DFT results

We ran r2SCAN meta-GGA on BaLa2ScO5 (space group No. 71) and found that its spectral reflectance R(λ) at 450 nm is 11 %, its spectral reflectance R(λ) at 550 nm is 11 %, its spectral reflectance R(λ) at 633 nm is 17 % and its spectral reflectance R(λ) at 650 nm is 18 %.
We ran r2SCAN+rVV10 on amorphous 87.6SiO2-6.7B2O3-5.6Al2O3 (mol%) (remark: a learned potential made the glass; the cells have voids) and found that its longitudinal elastic wave speed is 5.59 km s⁻¹ and its vT is 3.34 km s⁻¹.
We ran r2SCAN+rVV10 on Sr6P3N (space group R-3) (at 600 K) and found that its ω at 50% κph accumulation is 33 cm⁻¹ and its ω at 90% κph accumulation is 84 cm⁻¹.
When Nb3P (space group No. 82) is calculated with Meep, on r2SCAN, the extinction ratio of the wire grid at 365 nm is 33.9 dB and the TM transmittance of the wire-grid polarizer at 365 nm is 66 %.
When C10H8N14O10 (space group No. 2) is calculated with r2SCAN+rVV10, the me* is 13.00 m0.
We ran HSE06 hybrid DFT on Zr2HgN (space group No. 63) (using the Zr2ZnN cell parameters) and found that its average DOS within approximately ±0.2 eV of the Fermi level is 0.334 states/eV per atom.
We ran r2SCAN meta-GGA on the (010) surface plane of Ca2Ta(PO4)3 (space group No. 70) and found that its E_surf is 0.75 J m⁻².
When RuAg2O2F4 (space group C2/m) is calculated with HSE06 hybrid DFT, the calculated electronic band gap is 1.88 eV.
Experiment gives Sr2ZnGe2O7 (P-421m) a band gap of 4.31 eV (powder, 295 K, diffuse reflectance). When Sr2ZnGe2O7 melilite is calculated with GW (G₀W₀@r2SCAN), the calculated electronic band gap is 6.07 eV.
When valence-band holes in SrCd2P2 (space group No. 164) is calculated with HSE06 + SOC, the peak relaxation-time-normalized power factor at 300 K is 9.3 ×10¹⁰ W/(m K² s), the peak relaxation-time-normalized power factor at 600 K is 28 ×10¹⁰ W/(m K² s) and the peak relaxation-time-normalized power factor at 900 K is 50 ×10¹⁰ W/(m K² s).
We ran r2SCAN meta-GGA on Mg4Zr (space group I4/mmm) and found that its plasma frequency is 4.73 eV, its Fermi-surface rms average of vF is 6.26 ×10⁵ m/s, its product of resistivity and mean free path is 14.6 ×10⁻¹⁶ Ω m², its minimum unscreened plasma frequency is 3.23 eV, its largest principal plasma frequency is 5.32 eV and its resistivity–mean free path product along the best axis is 11.8 ×10⁻¹⁶ Ω m².
We ran r2SCAN meta-GGA on TiPH (space group No. 187) and found that its total solar absorptance of an opaque surface is 48 %, its visible transmittance T_vis at a film thickness of 10 nm is 20 %, its width of the energy range where the principal components of Re ε differ in sign is 0.00 eV and its mean imaginary dielectric constant ε₂ due to interband transitions at wavelengths of 800 to 2500 nm is 19.
We ran r2SCAN+rVV10 on C15H12ClF2N3O3 (space group No. 2) and found that its convex hull distance ΔE_hull is 287 meV atom⁻¹, its cohesive energy (E_coh) is 5.04 eV per atom and its crystal density is 1.77 g/cc.
We ran r2SCAN meta-GGA on Y2Mn3RuGe4 (space group P-4m2) and found that its PDOS(EF) of yttrium 4d orbitals per eV per atom of Y is 0.29, its PDOS(EF) of manganese 3d orbitals per eV per atom of Mn is 0.50, its PDOS(EF) of ruthenium 4d orbitals per eV per atom of Ru is 0.26, its PDOS(EF) of germanium 4s orbitals per eV per atom of Ge is 0.021 and its PDOS(EF) of germanium 4p orbitals per eV per atom of Ge is 0.084.
We ran r2SCAN meta-GGA on NaSbCl2F4 (space group P42/m) and found that its Vzz at the F nucleus is 15.3 ×10²¹ V/m² and its F-site field-gradient asymmetry parameter is 0.03.
When H_i in MgGa2SnAs4 (space group No. 121) is calculated with r2SCAN+rVV10 with HSE06 band edges, the trap level Et − Ev (+/-) is 0.86 eV and the trap depth Ec − Et (+/-) is 0.30 eV.
When YZrN2 (space group R-3m) is calculated with r2SCAN meta-GGA, the yttrium phonon band centre is 197 cm⁻¹, the zirconium phonon band centre is 192 cm⁻¹ and the nitrogen phonon band centre is 450 cm⁻¹.
We ran r2SCAN0 on GaVO4 (space group P2/c) and found that its calculated electronic band gap is 3.81 eV.
When Ba5Bi2O9(O2) (space group C2) is calculated with r2SCAN meta-GGA, the me* is 1.10 m0.
When valence-band holes in rhombohedral aluminum carbide is calculated with r2SCAN + SOC, the thermoelectric power (TEP) at 900 K with doping of 1e+18 per cubic centimetre is 773 μV/K, the thermoelectric power (TEP) at 900 K with doping of 1e+19 per cubic centimetre is 575 μV/K, the thermoelectric power (TEP) at 900 K with doping of 1e+20 per cubic centimetre is 376 μV/K and the thermoelectric power (TEP) at 900 K with doping of 1e+21 per cubic centimetre is 180 μV/K.
We ran r2SCAN+rVV10 on Co3Ag3Sb4 (space group No. 123) (remark: the magnetic order is undecided) and found that its net magnetic moment μ is 0.00 μB per atom.
When WNb2AlC2 (space group No. 156) is calculated with DFT (PBEsol) (remark: without LO-TO splitting), the highest Γ-point phonon frequency is 692 cm⁻¹.
We ran r2SCAN+U on Hg2NiTeO6 (space group No. 148) and found that its magnitude of the spin contribution to the nickel magnetic moment in the presence of SOC is 1.73 Bohr magnetons.
When KNiRhCl6 (space group P312) is calculated with r2SCAN meta-GGA, the maximum spin magnetic moment on a single atom is 1.599 Bohr magnetons.
When β-cobalt aluminide is calculated with PBEsol+DMFT, the largest lasting magnetic moment of any d shell in the paramagnetic regime is 0.137 Bohr magnetons, the maximum short-time (τ = 0) d-shell moment is 1.314 Bohr magnetons and the effective mass enhancement is 1.381.
When Ba3ScGa2O8 (space group No. 12) is calculated with r2SCAN meta-GGA, the net magnetic moment μ is 0.07 μB per atom.
When TlFeF6 (space group No. 163) is calculated with r2SCAN+U, the Bader partial charge averaged over Tl sites is 2.01 e, the Bader partial charge averaged over Fe sites is 2.17 e and the Bader partial charge averaged over F sites is -0.70 e.
When Nb14RuIr (space group No. 65) is calculated with r2SCAN meta-GGA, the optical absorption per unit volume of a small spherical particle in water between 400 and 700 nm is 12 μm²/μm³ and the optical absorption per unit volume of a small spherical particle in water between 700 and 1350 nm is 3.3 μm²/μm³.
We ran r2SCAN+rVV10 with HSE06 band edges on Br_Se in ordered MgTe0.5Se0.5 (space group No. 156) (growth conditions giving the lowest defect formation energy) (remark: further charges may be stable) and found that its defect formation energy with EF halfway between the VBM and CBM is 0.01 eV.
We ran r2SCAN+rVV10 on a cubic TiN(100)/rhombohedral LiTaO3(11-20) junction and found that its shortest distance across the interface is 1.96 Å and its interface dipole is -0.975 eV.
We ran r2SCAN+U on Li2MnW3O12 (space group No. 13) and found that its net magnetic moment μ is 0.00 μB per atom.
When BaMgAl (space group No. 139) (uniaxial [110] strain of +1%) is calculated with r2SCAN meta-GGA, the mean transverse strain ε_trans is -0.247 %.